Calculated properties

Crystal	Symmetry	Case	expt.	Functional	Remark	Result
SrSeO₃ (strontium selenite)	P2₁/m, #11	(001)-oriented surface, 6.2 Å slab	-	PBEsol	-	E_vac − E_CBM 1.2 eV
BiInNaSb₃	Pnma, #62	-	-	r2SCAN	-	density 5.81 g/cm^3; energy relative to competing phases 15 meV per atom; atomisation energy per atom 2.46 eV atom⁻¹
CsHgCrBr6	P312	-	-	r²SCAN+U+rVV10	-	hull distance 76 meV per atom; density 4.35 g/cm^3; formation energy with SOC -1.034 eV atom⁻¹
Er3Cu3Sb4	I-43d	-	-	r2SCAN	-	me* (DOS) 0.41 m_e; conduction band effective density of states Nc at 300 K 6.7e+18 cm⁻³; energy separation to the next conduction band 0.00 eV; hole effective mass 0.89 m_e; DOS effective mass m*_DOS (holes) 4.0 m_e; effective density of states in the valence band at 300 K 2e+20 cm⁻³
AlB₇Sb₈	Imm2, #44	-	-	HSE06	-	average nearest-neighbor distance around B (CN = 4) 2.303 Å
C₂N₂S₂Sn	P1̄, #2	-	optical gap 3.37 eV (powder, diffuse reflectance)	optB88-vdW	-	calculated electronic band gap 2.4 eV
AuLaSb₂	P4/nmm, #129	hole carriers	-	r²SCAN + SOC	The undoped crystal's own electrons and holes change the coefficient by 10 μV/K or more up to 10²¹ per cm³ at 300 K, up to 10²¹ at 600 K and up to 10²¹ at 900 K, and the second set's often at heavier doping and lower temperature too. Those values, of which some even have their sign reversed, hang on the overlap, and on giving electrons and holes the same relaxation time. r2SCAN can close a real gap. HSE06 gives these bands no gap	Seebeck coefficient at 600 K and a carrier concentration of 1e+19 cm⁻³ -23 μV/K; Seebeck coefficient at 600 K and a carrier concentration of 1e+21 cm⁻³ -34 μV/K
Ba2UTe4	Pbam	-	-	r²SCAN+rVV10	-	hull distance 37 meV per atom; atomisation energy per atom 4.54 eV atom⁻¹; density 6.04 g/cm^3; formation energy with SOC -1.613 eV atom⁻¹
P4/nmm BiOI(001) covered by Fd3̄m CoCr₂O₄(100)	-	-	-	r²SCAN+rVV10	-	shortest interatomic distance across the interface 2.82 Å
Ag₂Al₃Ga₄	C2/m, #12	-	-	r2SCAN	-	first-neighbor distance r(Ga–Ga) 2.51 Å; closest Ga–Al contact distance 2.67 Å; closest Ag–Ga contact distance 2.69 Å; closest Ag–Al contact distance 2.73 Å
C40 niobium disilicide	-	-	-	r2SCAN	-	Nb 4d orbital occupancy per atom 4.6; centroid of the occupied Nb 4d PDOS (EF = 0) -2.88 eV; Si 3p orbital occupancy per atom 2.6; centroid of the occupied Si 3p PDOS (EF = 0) -4.21 eV
Ir₃PtSi₄Zr₂	P4̄m2, #115	193Ir Mössbauer spectroscopy	-	r2SCAN	-	mean IS (vs. metallic Ir) 0.77 mm/s
MgNTi₂Zr	P4/mmm, #123	-	-	r2SCAN	-	unscreened plasma energy of the conduction electrons 3.06 eV; lowest principal unscreened plasma frequency 2.94 eV; first (lowest) plasmon energy 15.83 eV; solar absorptivity of the opaque material 46 %; luminous transmittance of a 10 nm thick film 24 %; hyperbolic bandwidth 0.00 eV
Rb2PtS2	Immm	-	-	HSE06+BSE	-	optical gap (lowest bright exciton) 2.663 eV
FO₃ScTe	Pnna, #52	Sb substituting for Te	-	r²SCAN with HSE06 band edges	-	number of unpaired electrons (q = +1) 0.00; number of unpaired electrons (q = 0) 1; number of unpaired electrons (q = -1) 0.00
AlAsInP	Pmm2, #25	(001) biaxial strain, ε = +2%	-	PET-OMAD-S (machine-learned potential)	-	orientation-averaged phonon thermal conductivity at 300 K 21.57 W/mK; mean κ_lat of the monoisotopic crystal at T = 300 K 21.62 W/mK
Cr₁₀O₁₅Sr	Cmce, #64	-	-	r²SCAN+U	-	Cr 3d orbital occupancy per atom 4.2; Cr 3d-band center vs. VBM (occupied states) -4.39 eV; O 2p orbital occupancy per atom 5.0; O 2p-band center vs. VBM (occupied states) -6.19 eV
delafossite CuLaO₂	R3̄m, #166	-	-	r2SCAN	-	directionally averaged linear thermal expansion coefficient αL at 200 K 2.5 ppm/K; directionally averaged linear thermal expansion coefficient αL at 300 K 3.6 ppm/K; directionally averaged linear thermal expansion coefficient αL at 400 K 4.1 ppm/K; directionally averaged linear thermal expansion coefficient αL at 500 K 4.4 ppm/K; directionally averaged linear thermal expansion coefficient αL at 700 K 4.7 ppm/K; directionally averaged linear thermal expansion coefficient αL at 1000 K 4.9 ppm/K
Cu₂IrZn	P4/mmm, #123	-	-	r2SCAN	-	Re εr at 633 nm wavelength -5.4; ε2 at 633 nm 24
HfIn₂O₅	P1̄, #2	-	-	r2SCAN	-	volume per atom 13 Å^3/atom
As₂Co₂Hf₇	Imm2, #44	-	-	r2SCAN	-	ratio of absorption cross-section to particle volume for a small sphere suspended in water at wavelengths of 400 to 700 nm 13 μm²/μm³; ratio of absorption cross-section to particle volume for a small sphere suspended in water at wavelengths of 700 to 1350 nm 5.2 μm²/μm³
HgSb₂	I4₁/amd, #141	(110)-oriented surface, 10.3 Å slab	-	LDA	-	work function 4.6 eV
Ag₂CoSc₃	Cmmm, #65	(001) biaxial strain, ε = +2.4%	-	HSE06	-	volume per atom 19 Å^3/atom
Ag₇Ga₂Sn₂Zn	Cmmm, #65	-	-	r2SCAN	-	Re εr at 633 nm wavelength -21; ε2 at 633 nm 18